formula & space group & method & result & measured \\
\hline
orthorhombic VCr$_2$Si$_6$ & No. 21 & DFT (r2SCAN) & G 171 GPa; Young's modulus E 401 GPa & - \\
trigonal DyLuZn$_2$Ga$_2$ & No. 156 & DFT (r2SCAN) & G 68 GPa; Young's modulus E 161 GPa & - \\
La2MnTiO6 & P21/c & r2SCAN+U & G 72 GPa; Young's modulus E 188 GPa & - \\
orthorhombic Y$_3$Au$_4$Zn$_2$ & No. 38 & DFT (r2SCAN) & G 30.2 GPa; Young's modulus E 82.3 GPa; Poisson ratio 0.36; calculated density 10.5 g cm⁻³; bulk modulus B 98.3 GPa; A^U 0.50 & - \\
hexagonal MgZrCu$_2$ & No. 194 & DFT (r2SCAN) & G 55.4 GPa; Young's modulus E 142 GPa; Poisson ratio 0.28; calculated density 6.15 g cm⁻³; bulk modulus B 107 GPa; A^U 0.12 & - \\
triclinic CoRuF$_6$ & No. 1 & r2SCAN+U & G 30.6 GPa; Young's modulus E 79.6 GPa; Poisson ratio 0.30; calculated density 4.72 g cm⁻³; bulk modulus B 65.5 GPa; A^U 0.72 & - \\
rhombohedral copper chromium disulfide & No. 160 & r2SCAN+rVV10 & G 48 GPa; Young's modulus E 124 GPa & - \\
pyrochlore neodymium zirconate & - & DFT (r2SCAN) & G 94 GPa; Young's modulus E 240 GPa & shear modulus 86 GPa (powder), Young's modulus 219 GPa (powder) \\
LaIrAs & I41md & r2SCAN+rVV10 & G 37 GPa; Young's modulus E 102 GPa & - \\
rock-salt indium monotelluride & - & r2SCAN+rVV10 & G 15.6 GPa; Young's modulus E 42.3 GPa; Poisson ratio 0.36; calculated density 6.79 g cm⁻³; bulk modulus B 49.5 GPa; A^U 0.28 & bulk modulus 69.7 GPa (6-coordinate); InTe (I4/mcm): density 6.29 g/cm³ (298 K) \\
Ta3VMoSe10 & R3m & r2SCAN+rVV10 & G 28.7 GPa; Young's modulus E 71.3 GPa; Poisson ratio 0.24; calculated density 7.58 g cm⁻³; bulk modulus B 35.9 GPa; A^U 4.2 & - \\
orthorhombic Ni$_4$InSb & No. 63 & DFT (r2SCAN) & G 69.3 GPa; Young's modulus E 181 GPa; Poisson ratio 0.30; calculated density 9.30 g cm⁻³; bulk modulus B 154 GPa; A^U 0.21 & - \\
monoclinic CuTaO$_3$ & No. 12 & DFT (r2SCAN) & G 31.6 GPa; Young's modulus E 81.2 GPa; Poisson ratio 0.28; calculated density 7.07 g cm⁻³; bulk modulus B 43.9 GPa; A^U 3.3 & - \\
triclinic Li$_3$Ni$_7$TiO$_{11}$ & No. 1 & DFT (r2SCAN) & G 97 GPa; Young's modulus E 245 GPa & - \\
MoCrNi6 & P4/mmm & DFT (r2SCAN) & G 106 GPa; Young's modulus E 273 GPa & - \\
trigonal diniobium carbide & No. 164 & DFT (r2SCAN) & G 96 GPa; Young's modulus E 252 GPa & - \\